Computed values

KReO4(CO2) [C2, No. 5]
functional: r2SCAN
V/N: 21.2 Å3/atom

K2Ti6O13 [C2/m, No. 12]
functional: HSE06
V/N: 13.8 Å3/atom

V6NiSn [Pm-3, No. 200]
functional: r2SCAN
V/N: 13.8 Å3/atom

TlBiCu2O4 [Imm2, No. 44]
functional: r2SCAN+rVV10
V/N: 13.9 Å3/atom

La3AcN2Te3 [Cm]
functional: r2SCANh
V/N: 29.9 Å3/atom

V5W5Ge2C8 [R3m]
functional: r2SCAN
V/N: 10.8 Å3/atom

zinc-blende BP [F-43m]
functional: LDA
V/N: 11.3 Å3/atom
observed: volume 11.77 Å³/atom (diffraction)

Sr2FeOsO6 [P4/mmm, No. 123], P4/mmm order with 33% unlike pairs
functional: PBE
V/N: 12.4 Å3/atom

ordered Si0.5Ge0.5 [R-3m, No. 166]
functional: PET-OMAD-S (machine-learned potential)
V/N: 21.3 Å3/atom

SnS2 [I-42d]
functional: r2SCAN+rVV10
V/N: 27.1 Å3/atom

C3H3N3Cl4 [C2]
functional: r2SCAN+D4
V/N: 16.2 Å3/atom

K6SiO4Br2 [F-43m]
functional: r2SCAN+rVV10
V/N: 24.6 Å3/atom

RbCaF3 [Pm-3m]
functional: r2SCAN+rVV10
V/N: 17.3 Å3/atom
observed: volume 17.56 Å³/atom (diffraction)

Fe6O(PO4)4(OH)2·H2O [C2, No. 5]
functional: r2SCAN+U
V/N: 10.6 Å3/atom
observed: Fe3P2H2O10 (P21/c): volume 10.50 Å³/atom (110 K, diffraction)

Hf6OsGa2 [P-62m, No. 189]
functional: r2SCAN
V/N: 19.7 Å3/atom

NaInGe2O6 [C2/c, No. 15]
functional: r2SCAN
V/N: 12.6 Å3/atom
observed: volume 12.54 Å³/atom (293 K, diffraction)

Y4Co5 [Amm2]
functional: PBE
V/N: 18.9 Å3/atom

Be [P63/mmc, No. 194], +1.5% biaxial strain in the (10-10) plane
functional: PBEsol
V/N: 8.0 Å3/atom
observed: unstrained Be (P63/mmc): volume 8.11 Å³/atom (diffraction)

V2O5 [I41]
functional: r2SCAN
V/N: 24.0 Å3/atom
observed: V2O5 (Pmmn): volume 12.91 Å³/atom (diffraction)

LuCuSeS [P3m1, No. 156]
functional: r2SCAN
V/N: 21.0 Å3/atom

Al3N2Sb [P3m1, No. 156]
functional: PBE
V/N: 15.7 Å3/atom

MnTcO3 [R32, No. 155]
functional: r2SCAN+U
V/N: 11.2 Å3/atom

HfRuPdSi2 [I-4m2, No. 119]
functional: revPBE
V/N: 15.8 Å3/atom

NiRu [P4/mmm]
functional: AM05
V/N: 11.8 Å3/atom

benitoite-type BaTiSi3O9
functional: r2SCAN+rVV10
V/N: 13.3 Å3/atom
observed: volume 13.31 Å³/atom (diffraction)

MgHgS2 [P-4m2]
functional: revPBE+D3(BJ)
V/N: 23.7 Å3/atom

BiCl3 [Pnma]
functional: r2SCAN+D4
V/N: 26.6 Å3/atom
observed: BiCl3 (Pna21): volume 27.58 Å³/atom (diffraction)

K4Sc2Si2O9 [C2]
functional: r2SCAN
V/N: 17.7 Å3/atom

Be5Co [F-43m, No. 216]
functional: PET-OMAD-S (machine-learned potential)
V/N: 7.9 Å3/atom

LiBe2BS4 [I-4, No. 82]
functional: r2SCAN
V/N: 14.5 Å3/atom

Na2Te [Fm-3m], at 6 GPa
functional: LDA
V/N: 25.3 Å3/atom
observed: Na2Te (Fm-3m) at ambient pressure: volume 32.42 Å³/atom (diffraction)

Cd2ZnSeTe2 [I-4m2]
functional: Stillinger-Weber (force field)
V/N: 29.9 Å3/atom